DFT results

## Mg2Pt3Al(010) surface (Cmmm), 6.2 Å slab
v2-sregTM results
remark: doubtful
density of states within about 0.2 eV of the Fermi level: 0.342 states/eV per atom

## Sc3Ag2Al (P-3m1)
r2SCAN meta-GGA results
density of states within about 0.2 eV of the Fermi level: 0.717 states/eV per atom
Drude plasma energy (mean over directions): 3.581 eV
Drude plasma energy (in the basal plane): 3.886 eV
Drude plasma energy (along c): 2.875 eV
resistivity times mean free path, ρλ (mean over directions): 14.50 10⁻¹⁶ Ω m²
resistivity times mean free path, ρλ (in the basal plane): 12.34 10⁻¹⁶ Ω m²

## Cs2AuPbF6 (Fm-3m)
LDA+U results
density of states within about 0.2 eV of the Fermi level: 0.177 states/eV per atom

## V3Cr3Ge2 (Pmm2), shear strain of +4.5% between the [010] and [001] directions
LAK results
density of states within about 0.2 eV of the Fermi level: 0.453 states/eV per atom

## HfAu4Si (Cmmm)
HSE06 hybrid DFT results
density of states within about 0.2 eV of the Fermi level: 0.147 states/eV per atom

## Ba2Zn2SiGe (P-6m2)
r2SCAN meta-GGA results
density of states within about 0.2 eV of the Fermi level: 0.213 states/eV per atom
Drude plasma energy (mean over directions): 1.950 eV
Drude plasma energy (in the basal plane): 2.261 eV
Drude plasma energy (along c): 1.088 eV
resistivity times mean free path, ρλ (mean over directions): 64.89 10⁻¹⁶ Ω m²
resistivity times mean free path, ρλ (in the basal plane): 50.24 10⁻¹⁶ Ω m²

## TaMo3 (P2/m)
DFT-LDA results
density of states within about 0.2 eV of the Fermi level: 0.457 states/eV per atom
mean Fermi velocity: 7.464 10⁵ m/s

## Ca3Zn (Pnma), (010) surface, 14.9 Å film
HSE06 hybrid DFT results
density of states within about 0.2 eV of the Fermi level: 0.833 states/eV per atom

## TaW(311) surface (Fd-3m), 5.8 Å slab
r2SCAN meta-GGA results
density of states within about 0.2 eV of the Fermi level: 1.099 states/eV per atom

## YTiCu2 (P4/mmm), in the unit cell of YTiRu2
vdW-DF-cx results
density of states within about 0.2 eV of the Fermi level: 1.084 states/eV per atom
mean Fermi velocity: 2.567 10⁵ m/s
spin polarisation near the Fermi level: 29.23 %
largest spin moment on one atom: 0.369 μB

## Ba4Pb2BiAsSb2 (Pm), in the unit cell of Ba4Hg2BiAsSb2
HSE06 hybrid DFT results
density of states within about 0.2 eV of the Fermi level: 0.130 states/eV per atom

## MnTe (F-43m)
DFT-LDA results
remark: not the ground state
density of states within about 0.2 eV of the Fermi level: 0.998 states/eV per atom
mean Fermi velocity: 3.040 10⁵ m/s
spin polarisation near the Fermi level: -36.06 %
shear modulus (Hill average): 8.15 GPa
Young's modulus (Hill average): 22.53 GPa
elastic constant C11: 39.69 GPa
measured: MnTe (F-43m): Young's modulus = 34 GPa (film, nanoindentation on the), C11 = 50 GPa (film, Brillouin light scattering)

## YAuSi(10-10) surface (P-62m), 18.0 Å slab
r2SCAN meta-GGA results
density of states within about 0.2 eV of the Fermi level: 0.233 states/eV per atom

## Ti2ZrSe2Te4 (P3m1)
DFT (PBEsol) results
density of states within about 0.2 eV of the Fermi level: 0.660 states/eV per atom

## Rb2PdPtO4(010) surface (Amm2), 12.1 Å slab
HSE06 hybrid DFT results
density of states within about 0.2 eV of the Fermi level: 0.499 states/eV per atom

## gamma′-Pt3Al, biaxially strained by -0.8% in the (110) plane
r2SCAN-L results
density of states within about 0.2 eV of the Fermi level: 0.711 states/eV per atom
mean Fermi velocity: 3.851 10⁵ m/s
energy relative to the unstrained cell: 2.428 meV/atom
mean in-plane stress, positive in tension: -3.056 GPa

## Hf2CuGe(010) surface (P21/m), 5.6 Å slab
SCAN+rVV10 results
density of states within about 0.2 eV of the Fermi level: 0.827 states/eV per atom

## Au5Ag (P4/mmm), on the lattice of Au5Cu
r2SCAN meta-GGA results
density of states within about 0.2 eV of the Fermi level: 0.256 states/eV per atom

## Sc2O (P-3m1)
DFT (PBEsol) results
density of states within about 0.2 eV of the Fermi level: 0.872 states/eV per atom
mean Fermi velocity: 2.530 10⁵ m/s
Drude plasma energy (mean over directions): 3.209 eV
Drude plasma energy (in the basal plane): 3.281 eV
Drude plasma energy (along c): 3.058 eV
resistivity times mean free path, ρλ (mean over directions): 12.90 10⁻¹⁶ Ω m²

## Ce2Ir3PdSi4 (P-4m2), at 7.5 GPa
HSE06 hybrid DFT results
density of states within about 0.2 eV of the Fermi level: 0.418 states/eV per atom
spin polarisation near the Fermi level: 6.43 %
largest spin moment on one atom: 0.918 μB

## V6WSn (Pm-3)
HSE12 results
density of states within about 0.2 eV of the Fermi level: 0.500 states/eV per atom

## NiAsTe (Pmn21)
r2SCAN meta-GGA results
density of states within about 0.2 eV of the Fermi level: 0.509 states/eV per atom

## TaNbIr6 (P-6m2), +1.5% biaxial strain in the (0001) plane
TPSS results
density of states within about 0.2 eV of the Fermi level: 0.375 states/eV per atom

## TaWV2Ge2 (P4mm)
optB88-vdW results
density of states within about 0.2 eV of the Fermi level: 0.733 states/eV per atom

## TaGe2 (I4/mmm)
DFT (PBEsol) results
density of states within about 0.2 eV of the Fermi level: 0.273 states/eV per atom
mean Fermi velocity: 7.879 10⁵ m/s
shear modulus (Hill average): 132.8 GPa
Young's modulus (Hill average): 313.6 GPa
energy relative to the P6222 structure: 43.74 meV/atom
Poisson's ratio (Hill average): 0.181

## NbAgGe2 (P4/nmm)
DFT (PBEsol) results
density of states within about 0.2 eV of the Fermi level: 0.334 states/eV per atom
shear modulus (Hill average): 65.23 GPa
Young's modulus (Hill average): 170.0 GPa
elastic constant C11: 222.7 GPa
elastic constant C12: 147.0 GPa
elastic constant C13: 89.72 GPa

## La2Cu2GeAl (P-6m2), in the unit cell of La2Cu2GeSn
SG4 results
density of states within about 0.2 eV of the Fermi level: 0.908 states/eV per atom

## anti-NiAs-type NbN, -1.5% uniaxial strain parallel to [1-100]
MN15-L results
density of states within about 0.2 eV of the Fermi level: 0.179 states/eV per atom
mean Fermi velocity: 4.688 10⁵ m/s

## Sc2Mn3Ir (R-3m)
DFT (PBEsol) results
density of states within about 0.2 eV of the Fermi level: 1.201 states/eV per atom
spin polarisation near the Fermi level: 16.76 %
largest spin moment on one atom: 0.356 μB

## Nb5W (Cmmm)
LAK results
density of states within about 0.2 eV of the Fermi level: 1.169 states/eV per atom

## Ga3NAs2 (P3m1), biaxially strained by +1.2% in the (10-10) plane
HSE06 hybrid DFT results
density of states within about 0.2 eV of the Fermi level: 0.065 states/eV per atom
energy relative to the unstrained cell: 2.682 meV/atom
mean in-plane stress, positive in tension: 1.855 GPa

## CrPt2 (Immm), in the unit cell of NbPt2
DFT-LDA results
density of states within about 0.2 eV of the Fermi level: 1.304 states/eV per atom
mean Fermi velocity: 2.886 10⁵ m/s
spin polarisation near the Fermi level: 32.61 %
largest spin moment on one atom: 1.033 μB